PET-OMat-S (machine-learned potential) gives SmInTe2 in #166 a formation energy of -1.0 eV per atom. Measurements on YbF2 (Fm-3m) find a formation enthalpy of -1184 kJ/mol (298 K). PBE0 predicts that cubic YbF2 (without spin polarization) has a formation energy of -3.9 eV per atom. r2SCAN+rVV10 gives TlCeAlSe4 in #11 a formation energy of -1.2 eV per atom. r2SCAN+rVV10 gives Na4VSe4 in #137 a formation energy of -1.1 eV per atom. r2SCAN meta-GGA predicts that Ba2Pb3SnS6 in #5 has a formation energy of -1.2 eV per atom. Experimentally, ZrAl2 (P63/mmc) has a formation enthalpy of -147 kJ/mol, or -0.508 eV per atom (at 298 K, from a review of thermodynamic studies). r2SCAN meta-GGA gives hexagonal Laves phase ZrAl2 a formation energy of -0.6 eV per atom. r2SCAN+rVV10 predicts that LuCuZn2Te4 in R3m has a formation energy of -0.7 eV per atom. r2SCAN+rVV10 gives Ge2OF4 in #9 a formation energy of -2.2 eV per atom. DFT-LDA gives Mg3AsCl3 in #221 a formation energy of -1.5 eV per atom. r2SCAN meta-GGA predicts that IrSi2 in #225 has a formation energy of -0.5 eV per atom. r2SCAN meta-GGA predicts that K3NpF6 in P21/c has a formation energy of -3.4 eV per atom. r2SCAN meta-GGA predicts that Ba2YNbO6 in #225 has a formation energy of -3.4 eV per atom.